Q: What does DFT (r2SCAN) give for Ba2HgWO6 (C2/m)?
A: The heat of formation is -2.4 eV per atom.

Q: What does r2SCAN + SOC give for conduction-band electrons in AgScS2O8 (C2/m)?
A: The peak τ-scaled power factor σS²/τ at room temperature is 9.3 ×10¹⁰ W/(m K² s), the peak τ-scaled power factor σS²/τ at 600 K is 15 ×10¹⁰ W/(m K² s) and the peak τ-scaled power factor σS²/τ at 900 K is 17 ×10¹⁰ W/(m K² s).

Task: estimate the r2SCAN+rVV10 result for molybdenum dichloride dioxide (Pmm2).
Answer: mean Bader atomic volume of molybdenum 9.6 Å³, mean Bader atomic volume of oxygen 14.4 Å³ and mean Bader atomic volume of chlorine 32.4 Å³

Task: estimate the DFT (r2SCAN) result for Ca2BiGaO6 (P21/c).
Answer: stiffness coefficient c46 7.4 GPa

Task: estimate the DFT (r2SCAN) result for TbZnSn (P63/mmc).
Answer: volume 23 Å³/atom

Task: estimate the DFT (r2SCAN) result for WNb11Ga3MnO36 (P1).
Answer: bulk modulus B_0 102 GPa

Task: estimate the DFT (r2SCAN) result for RuScGe (Pnma).
Answer: bare intraband plasma frequency ħω_p 3.19 eV, minimum unscreened plasma energy over polarizations 2.32 eV, position of the lowest plasmon resonance 18.81 eV, opaque-surface solar absorptance α_sol 48 %, visible transmittance T_vis at a film thickness of 10 nm 24 % and width of the hyperbolic region 0.00 eV

Q: What does GAM give for Cu2LaO4 (I4_1/a) (remark: doubtful: it includes the strain energy of another functional's geometry)?
A: The heat of formation is -1.3 eV per atom.

Q: What does DFT (r2SCAN) give for ZrRu2RhB (P4/mmm)?
A: The Zr 4d projected DOS at the Fermi level (states/eV per Zr atom) is 0.052, the Ru 4d projected DOS at the Fermi level (states/eV per Ru atom) is 0.60, the Rh 4d projected DOS at the Fermi level (states/eV per Rh atom) is 0.31 and the B 2p projected DOS at the Fermi level (states/eV per B atom) is 0.015.

Task: estimate the DFT (r2SCAN) result for Y4Rh7Bi6 (Im-3m).
Answer: elastic shear modulus 49.9 GPa, Young's modulus 131 GPa, ν 0.31, crystallographic density D_x 10.9 g cm⁻³, incompressibility K 118 GPa and universal anisotropy index A^U 0.01

Q: What does SevenNet-0 (machine-learned potential) give for Sc2TaNbO8 (C2)?
A: The heat of formation is -3.1 eV per atom.

Task: estimate the r2SCAN+rVV10 result for TeO3 (0001) [R-3c] covered by BaMoO3 (111) [Pm-3m].
Answer: shortest distance across the interface 1.75 Å and interface dipole potential step ΔV -2.32 eV

Task: estimate the hybrid DFT (HSE06) result for NpMgK2Se4 (P2/m).
Answer: calculated band-gap energy 2.2 eV

Task: estimate the r2SCAN+rVV10 result for AcAgRb2Br6 (P2_1/c).
Answer: convex hull distance ΔE_hull 67 meV/atom, cohesion energy 3.56 eV per atom, crystallographic density D_x 4.59 g cm⁻³ and formation enthalpy with spin-orbit coupling -1.797 eV per atom

Task: estimate the hybrid DFT (HSE06) result for NaLiCa4Sb2O2 (P4/mmm).
Answer: minimum direct CB1–CB2 splitting near the CBM (HSE06, up to 5 eV) 1.25 eV and HSE06 mean effective mass m* of the heavier charge carrier 0.21 mₑ

Task: estimate the DFT (r2SCAN) result for ZnNiNb (Pmma).
Answer: optical absorption per unit volume of a small spherical particle in water between 400 and 700 nm 9.7 μm²/μm³ and optical absorption per unit volume of a small spherical particle in water between 700 and 1350 nm 3.4 μm²/μm³

Task: estimate the BLYP result for ordered PbZnSe0.5S0.5Te (Pm).
Answer: volume 32 Å³/atom

Task: estimate the PET-MAD-S 1.6 (machine-learned potential) result for SnLiCsBr4Cl2 (C2) (under biaxial strain of -1% in the (001) plane).
Answer: min. optical phonon freq. at Γ (imag. as negative) 29.86 cm⁻¹

Task: estimate the DFT (r2SCAN) result for GaZnCu2S4 (I-42m).
Answer: reflectance at 450 nm 17 %, reflectance at 550 nm 11 %, reflectance at 633 nm 12 % and reflectance at 650 nm 11 %

Q: What does DFT (r2SCAN) give for In2Zr3C2 (R-3m)?
A: The crystallographic density D_x is 6.99 g cm⁻³, the energy relative to competing phases is 45 meV/atom, the cohesion energy is 6.04 eV per atom and the density of states at the Fermi energy is 0.55 per eV per atom.

Q: What does hybrid DFT (HSE06) give for a Br-for-N substitution (Br_N) in a-Si3N4 (remark: this method failed its lab check in oxides; a learned potential made the glass)?
A: The site-to-site spread (1σ) of the (+2/0) transition level above the valence band maximum is 0.39 eV.

Q: What does r2SCAN+rVV10, without spin-orbit coupling, over all directions give for AgMg2InS4 (Pmn21)?
A: The m_e* is 0.25 mₑ.

Q: What does DFT (r2SCAN) give for BiAg2Mg3 (P4/mmm)?
A: The avg. Bader charge (Mg) is 1.51 e, the avg. Bader charge (Ag) is -1.75 e and the avg. Bader charge (Bi) is -1.04 e.

Q: What does BEEF-vdW give for ordered MgPb2S2.5Se0.5 (Pmm2)?
A: The heat of formation is -0.8 eV per atom.

Q: What does DFT (r2SCAN) give for Ag3Pd2Y3 (P-62m)?
A: The reflectance at 450 nm is 47 %, the reflectance at 550 nm is 49 %, the reflectance at 633 nm is 56 % and the reflectance at 650 nm is 58 %.

Task: estimate the r2SCAN+rVV10 result for C4H6CuO5 (Pmn2_1).
Answer: electric field gradient (EFG) V_zz at copper nuclei -15.7 ×10²¹ V/m², quadrupole asymmetry parameter for copper 0.05, abs(C_Q) for Cu 83.3 MHz and highest-frequency Cu NQR line 41.7 MHz

Q: What does r2SCAN+rVV10 give for the InZnAsTe (221) surface (Cc)?
A: The γ_surf is 0.6 J/m^2.

Task: estimate the DFT (r2SCAN) result for the Bi2GaZr3Hf3 (10-10) surface (P-62m) (slab thickness = 6.6 Å).
Answer: average DOS within approximately ±0.2 eV of the Fermi level 1.050 states/eV per atom

Q: What does DFT-PBEsol give for rock-salt silver chloride (+1.6% [111] uniaxial strain)?
A: The min. optical phonon freq. at Γ (imag. as negative) is 112.9 cm⁻¹, the average electronic part of the relative permittivity is 5.521, the direction-averaged n(0) is 2.350 and the n_e − n_o is 0.020.
When unstrained AgCl (Fm-3m) is measured, the electronic permittivity is 3.97 and the refractive index is 2.071 (at 589.3 nm).

Q: What does DFT (r2SCAN) give for CuRh2La2 (Immm)?
A: The bare intraband plasma frequency ħω_p is 3.91 eV, the minimum unscreened plasma energy over polarizations is 3.25 eV, the position of the lowest plasmon resonance is 10.00 eV, the opaque-surface solar absorptance α_sol is 46 %, the visible transmittance T_vis at a film thickness of 10 nm is 24 % and the width of the hyperbolic region is 0.00 eV.

Task: estimate the DD-r2SCANH result for Cd2MgS3 (Immm) (under +3% shear between [010] and [001]).
Answer: calculated lowest direct band-gap energy E_dir 1.966 eV

Task: estimate the DFT (r2SCAN) result for Ir2W5B14 (P2_1/m).
Answer: absorption length at 30.4 nm (TDDFT) 21.0 nm, absorption length at 58.4 nm (TDDFT) 5.7 nm, R(30.4 nm) from TDDFT 0.80 % and R(58.4 nm) from TDDFT 46.2 %